At the HSE06 hybrid DFT level, YB3O6 (yttrium metaborate) (C2) shows a calculated E_gap of 6.75 eV.
According to HSE06 hybrid DFT, Cs2NaPuAt6 (Fm-3m) has a calculated E_gap of 2.53 eV.
According to r2SCAN meta-GGA, Au3Cu (P63/mmc) has a calculated E_gap of 0.00 eV. Experimentally, Au3Cu (ordered L1_2, Pm-3m) has a band gap of 0 eV (metallic, no gap).
According to N12-SX, Sr5N2Se2 (C2/m) (8 GPa) has a calculated E_gap of 1.78 eV.
At the HSE06 hybrid DFT level, Cs3NaPu2Cl9 (P-3m1) shows a calculated E_gap of 0.00 eV.
At the HSE06 hybrid DFT level, Rb4P3 (Cmcm) shows a calculated E_gap of 0.79 eV.
According to r2SCAN meta-GGA, OsInO4 (P21/c) has a calculated E_gap of 0.00 eV.
According to r2SCAN+D3(BJ)-ATM, white tin (tin) (biaxial ε∥ = +2.4%, (100) plane) has a calculated E_gap of 0.00 eV. As measured, unstrained Sn (I41/amd) has a band gap of 0 eV (a metal, no gap).
According to r2SCANh, TlAg17In9Al9O36 (P3m1) has a calculated E_gap of 1.69 eV.
At the HSE06 hybrid DFT level, CdHOF (Pmn21) shows a calculated E_gap of 3.73 eV.
At the r2SCAN meta-GGA level, LaCu2Pt3 (Cmmm) shows a calculated E_gap of 0.00 eV.
According to r2SCAN+SOC, RePt3 (I4/mmm) has a calculated E_gap of 0.00 eV.
According to r2SCAN meta-GGA, Sc3IrGa2Al3 (P-62m) has a calculated E_gap of 0.00 eV.
At the HSE06 hybrid DFT level, CaCoC2 (Cc) shows a calculated E_gap of 0.57 eV.
According to LDA (VWN), CaZrN2 (Imma) has a calculated E_gap of 0.00 eV.
According to HSE06 hybrid DFT, Hf4PtPd (P4/mmm) (+2.4% uniaxial strain along [001], other dimensions held) has a calculated E_gap of 0.00 eV.